BiCdO₃ (space group R3), gap: HSE06, wavelength: 589, thickness: 500; an independent-particle absorption spectrum (r2SCAN, shifted to HSE06's gap); theoretical optical absorption edge minus bandgap: 0.33 eV; polarization-dependent absorption edge shift: 0.00 eV; linear absorption coefficient at a wavelength of 589 nm: 62.19 per μm; theoretical maximum solar cell efficiency for a film 500 nm thick: 19.4 %; index of refraction at 589 nm: 3.26; optical birefringence at 589 nm: 0.455
Mn₃Co₆Sn₂As (space group Cmcm); r2SCAN; crystallographic density Dx: 8.92 g cm⁻³; formation energy ΔEcp relative to the most competing phases: 70 meV per atom; cohesive energy: 4.05 eV/atom; density of states at the Fermi level: 0.30 per eV per atom
CaBeGe (space group P6̄m2); r2SCAN+rVV10; magnetic moment per atom: 0.00 μB per atom
VNb (space group Pm-3m); PBE; bulk elastic modulus: 172 GPa [experiment: VNb (alloy, Im-3m): bulk modulus = 153.8 GPa (from elastic constants measured by in-situ neutron diffraction)]
CaRu₃As₂ (space group P6/mmm); r2SCAN+rVV10 (remark: the magnetic order is undecided); magnetic moment per atom: 0.20 μB per atom
Sr₂Ti₂O₅ (space group P4₂/mmc); r2SCAN (remark: the magnetic order is undecided); maximum on-site magnetic moment: 0.15 μB; spontaneous magnetization: 0.03 T; absolute DOS spin polarization at EF: 37 %; energy by which FM order is favored over the best competing order: 2 meV per magnetic atom
GaNbTe (space group P4/nmm); r2SCAN; volume per atom: 21.6 A^3/atom
cuprite (Cu₂O), +1% (001) biaxial strain, out-of-plane dimension fixed; PBE+D3; theoretical energy gap: 0.45 eV [experiment: unstrained Cu2O (cuprite, simple cubic, Pn-3m): band gap = 2.12 eV (300 K, time-resolved two-photon photoemission)]
ordered ZrSb₀.₅P₀.₅ (space group P6₃/mmc); r2SCAN, from the optical spectrum; Drude plasma energy ħω_p: 2.52 eV
tetragonal AgInS₂; HSE06; theoretical smallest direct gap: 1.52 eV; crystallographic density Dx: 4.80 g cm⁻³; formation energy ΔEcp relative to the most competing phases: -63 meV per atom [experiment: band gap = 1.9 eV (chalcopyrite, direct, at unspecified low temperature, electroreflectance), density = 5 g/cm³ (chalcopyrite, low-temperature form)]
Li8Te3O (space group Pm-3m); PBEsol; electron effective mass: 0.38 m₀
KSb(BF₄)F₃ (space group P6₃); PBE; magnetic moment per atom: 0.00 μB per atom
Zr₂MoTc₃ (space group P6₃/mmc); r2SCAN; crystallographic density Dx: 9.13 g cm⁻³; formation energy ΔEcp relative to the most competing phases: 32 meV per atom; cohesive energy: 6.25 eV/atom; density of states at the Fermi level: 1.08 per eV per atom
TiPd₃ (space group I4/mmm); r2SCAN; volume per atom: 14.8 A^3/atom [experiment: TiPd3 (Pm-3m): volume = 13.94 Å³/atom (diffraction)]
BaHgO₂ (space group R3̄m), under biaxial strain of -1.5% in the (0001) plane; r2SCAN; strain energy: 2.647 meV per atom; average in-plane stress (tensile positive): -1.009 GPa
ordered Ge₀.₅Sn₀.₂₅Si₀.₂₅O₂ (space group P1); PBE+D3(BJ) (remark: doubtful: the cell and its end members may not have kept one structure); energy of mixing ΔE_mix (reference states: GeSiO₄ and GeSnO₄, both in space group C2): -1.433 meV per atom
LaRuGe (space group P4/nmm), (001) surface; r2SCAN+rVV10; WF: 2.37 eV
defect chalcopyrite Hg2GeSe4 (space group I-4); HSE06; volume per atom: 27.4 A^3/atom [experiment: volume = 25.87 Å³/atom (150 K, diffraction)]
GaSeCl (space group Pnnm); r2SCAN+D4; minimum VB1–VB2 splitting over states near the VBM: 0.00 eV; effective hole mass mh* along the direction of smallest mass: 1.70 m₀; highest hole effective mass in any crystal direction: 3.46 m₀; splitting between the top two valence bands at the VBM: 0.00 eV; mean in-plane effective mass of holes mh*: 3.19 m₀
SrHg₃Te (space group P4/nmm); a learned potential, which relaxed it where DFT didn't; volume V from ML-potential-only geometry optimization: 31.04 A^3/atom; formation energy after relaxation with a machine-learned potential only: -0.674 eV/atom; energy above the hull after geometry optimization with a machine-learning force field alone: 134 meV per atom
Na₄MnOF₄ (space group Cm); r2SCAN+U; crystallographic density Dx: 3.29 g cm⁻³; formation energy ΔEcp relative to the most competing phases: 37 meV per atom
RuCu (space group P-6m2); r2SCAN; frequency of the lowest Γ-point optical mode (negative values denote imaginary frequencies): 122.2 1/cm; phonon-limited basal-plane resistivity at 300 K: 14.33 micro-ohm cm; ρc (phonon-limited, 300 K): 20.73 micro-ohm cm; λ: 0.709; electron mean free path at 300 K: 3.429 nm
rhombohedral BiI₃ (space group R3̄); r2SCAN; frequency of the highest optical mode at q = 0 neglecting LO–TO splitting: 137 1/cm; Raman scattering efficiency of the strongest peak in the 120–400 cm⁻¹ range: 0.0 10⁻⁹ per cm and steradian; Raman efficiency summed over all non-longitudinal modes between 120 and 400 cm⁻¹: 0.0 10⁻⁹ per cm and steradian
AuGa₂ (space group Fm3̄m), pressure: 10 GPa; PBEsol; density of electronic states g(E) within roughly 0.2 eV on either side of the Fermi level: 0.270 states/eV per atom; ⟨vF⟩: 11.68 10⁵ m/s; direction-averaged Drude plasma frequency: 7.887 eV; ρ × λ (directional average): 10.56 10⁻¹⁶ Ω m²